Computed values

CuAmS2 (P21/c, monoclinic) by r²SCAN → calculated band gap 0.00 eV
monoclinic ZrO2 (P21/c), neutral O vacancy, site 4e at 0.05 0.74 0.52, O-rich by r²SCAN → unrelaxed formation energy 6.58 eV, change of net moment 0.0 μB
wurtz-stannite Cu2HgSiS4(010)/X1-La2SiO5(10-1) heterojunction by r²SCAN+rVV10 with HSE06 band edges → valence offset (film less substrate) 1.75 eV, conduction offset (film less substrate) -2.85 eV
ordered Ge0.5Si0.5O2 (P3121, trigonal), p-type transport by r²SCAN + SOC (remark: The holes are so heavy that they may hop rather than move in bands, which the calculation assumes) → Seebeck coefficient at 900 K (doping 1e+18 per cm³) 883 μV/K, Seebeck coefficient at 900 K (doping 1e+19 per cm³) 685 μV/K, Seebeck coefficient at 900 K (doping 1e+20 per cm³) 486 μV/K, Seebeck coefficient at 900 K (doping 1e+21 per cm³) 288 μV/K
NbAs (Pnma, orthorhombic) by r²SCAN → shear modulus 77.6 GPa, Young's modulus 197 GPa, Poisson ratio 0.27, density 7.71 g/cm³, hydrostatic bulk modulus 141 GPa, universal anisotropy index 1.2 [experiment: NbAs (tetragonal, I41md): density = 7.93 g/cm³, bulk modulus = 179.6 GPa (powder, 300 K, high-pressure XRD)]
Fe9O10 (P-1) by r²SCAN+U shifted to the HSE06 gap → calculated onset above band gap 0.10 eV, onset of direct absorption at 10 per μm 1.87 eV, direct absorption at 589 nm 13 per μm, efficiency of an ideal solar cell 0.5 μm thick by direct absorption 24.2 %
Tb2OS2 (P21/c) by r²SCAN (remark: 4f levels left out) → energy above hull 6 meV/atom, density 6.77 g/cm³
Ge2AsS2 (C2/m), holes by HSE06 + SOC → Seebeck coefficient at 900 K (doping 1e+18 per cm³) 14 μV/K, Seebeck coefficient at 900 K (doping 1e+19 per cm³) 14 μV/K, Seebeck coefficient at 900 K (doping 1e+20 per cm³) 13 μV/K, Seebeck coefficient at 900 K (doping 1e+21 per cm³) 5 μV/K
cubic InAs(100)/cubic CdS(100) heterojunction, coincidence cell 2 by r²SCAN+rVV10 with dielectric-dependent hybrid r²SCAN band edges → valence offset (film less substrate) 1.37 eV
HfMoAs4 (Cm, monoclinic) by r²SCAN → volume 18.4 Å³ per atom
Co4CuAgAl4 (Pm) by GGA-PBEsol → volume 12.5 Å³ per atom
VPd2Cu (Fmmm, orthorhombic) by r²SCAN → formation energy -0.24 eV per atom
KPI3 (P-1, triclinic) by r²SCAN+rVV10 → energy above hull 43 meV/atom, cohesive energy 2.44 eV/atom, density 3.74 g/cm³, formation energy with spin-orbit coupling -0.665 eV/atom
tetragonal SnO(001)/trigonal Ag2BaS2(0001) heterojunction by r²SCAN+rVV10 with HSE06 band edges → valence offset (film less substrate) 0.41 eV, conduction offset (film less substrate) -1.33 eV
La2Co2SnC (Immm, orthorhombic) by r²SCAN → shear modulus 30.7 GPa, Young's modulus 82.3 GPa, Poisson ratio 0.34, density 7.20 g/cm³, hydrostatic bulk modulus 82.9 GPa, universal anisotropy index 1.3
TiTa3C2 (P3m1, trigonal) by SevenNet-0 (machine-learned potential) (remark: doubtful: the cell is unstable against strain in DFT) → shear modulus (Hill average) 74.52 GPa, Young's modulus (Hill average) 200.5 GPa, elastic constant C11 342.3 GPa, elastic constant C12 140.9 GPa, elastic constant C13 157.9 GPa, elastic constant C33 346.0 GPa
Au5Si2Te7 (C2, monoclinic) by r²SCAN+rVV10 → mean Bader charge (Au) -0.25 e, mean Bader charge (Si) 0.70 e, mean Bader charge (Te) -0.02 e
HfNbCAs (P-3m1, trigonal) by r²SCAN → states at Fermi level with spin-orbit coupling 0.16 per eV per atom
In5SnSb2AsTe (P1), +1% biaxial strain in the (001) plane by BEEF-vdW → energy relative to the unstrained cell 1.157 meV/atom, mean in-plane stress, positive in tension 0.514 GPa
Cu10Te4S13 (Cm, monoclinic), Nb_{Te} center, Wyck. 2a, frac. coords. 0.7 0 0.47, most defect-favoring growth limit by r²SCAN with HSE06 band edges (remark: further charges may be stable) → formation energy with Fermi level in mid gap 2.46 eV
YNiRu2Ga4 (R-3m, rhombohedral) by r²SCAN → resistivity times mean free path along worst axis 26.2 ×10⁻¹⁶ Ω m²
Y4IrIn (F-43m, cubic), neutral Va_{Y} center, 24f site at (0.31, 0, 0), Y-rich conditions by r²SCAN → unrelaxed formation energy 2.25 eV, change of net moment -0.4 μB
β-NaMnO2 by r²SCAN+U → shear modulus 70.6 GPa, Young's modulus 173 GPa, Poisson ratio 0.22, density 4.23 g/cm³, hydrostatic bulk modulus 95.8 GPa, universal anisotropy index 0.74 [experiment: density = 4.2 g/cm³ (β)]
Cu2Ag8In (C2/m, monoclinic) by r²SCAN → plasma frequency 7.52 eV, rms Fermi velocity 11.5 ×10⁵ m/s, resistivity times mean free path 10.4 ×10⁻¹⁶ Ω m², lowest plasma frequency 7.21 eV, highest plasma frequency 7.70 eV, resistivity times mean free path along best axis 10.0 ×10⁻¹⁶ Ω m²
BiCuS2 (Pnma), Ni on Cu's site, in the growth that favours it most by r²SCAN+rVV10 with HSE06 band edges → formation energy with Fermi level in mid gap 0.66 eV
KSrHgBi (F-43m) by GGA-PBEsol → elastic constant C44 19.63 GPa, Poisson's ratio (Hill average) 0.218, longitudinal speed of sound in a polycrystal 2.729 km/s, transverse speed of sound in a polycrystal 1.638 km/s, elastic Debye temperature 168.2 K
W2IrCu (I4/mmm, tetragonal) by GGA-PBEsol (remark: without LO-TO splitting) → highest zone-center phonon frequency 218 cm⁻¹
Ni2B (I4/mcm), at 8 GPa by HSE12s → lowest optical phonon at the zone centre (negative if imaginary) 136.6 cm⁻¹
K2LiTlCl6 (Fm-3m, cubic) by r²SCAN → lowest optical phonon at the zone centre (negative if imaginary) -62.64 cm⁻¹, mean electronic relative permittivity 3.022, long-wavelength refractive index (mean over directions) 1.738, birefringence (extraordinary less ordinary index) 0.000
SrCaLa2Ir (P4/mmm, tetragonal) by r²SCAN → wavelength (dip in reflectance) 690 nm, reflectance (dip in reflectance) 51 %
Zr2Ni3CuIn2 (P3m1, trigonal) by r²SCAN → nearest neighbours (Ni–Cu) 2.50 Å, nearest neighbours (Ni–In) 2.57 Å, nearest neighbours (Ni–Ni) 2.57 Å, nearest neighbours (Zr–Ni) 2.66 Å
CoBiSb (Pmn21, orthorhombic) by r²SCAN (remark: metallic, and in good metals electrons carry most of the heat) → bulk over shear modulus 1.77, longitudinal sound speed 4.08 km/s, transverse sound speed 2.32 km/s, mean sound speed 2.58 km/s, Debye temperature 276 K, minimum lattice thermal conductivity 0.63 W/(m K)